Simulation summary

When Sr2AlSi2O6N (P-42_1m) is calculated with an estimate of Ce³⁺'s light (r²SCAN+U ΔSCF and a learned potential's force constants, scaled to measurement), the estimated Ce³⁺ 5d→4f emission energy is 3.62 eV.
We ran an estimate of Ce³⁺'s light (PBEsol ΔSCF and a learned potential's force constants, scaled to measurement) on Ba4SrH4(CN2)3 (P4/mbm) and found that its estimated Ce³⁺ 5d→4f emission energy is 1.41 eV.
When KGdI4 (P-1) is calculated with an estimate of Ce³⁺'s light (PBEsol ΔSCF and a learned potential's force constants, scaled to measurement), the estimated Ce³⁺ 5d→4f emission energy is 3.23 eV.
When Li2Ca3Mg2Al2N6 (P2_1/c) is calculated with an estimate of Ce³⁺'s light (r²SCAN+U ΔSCF and a learned potential's force constants, scaled to measurement), the estimated Ce³⁺ 5d→4f emission energy is 1.43 eV.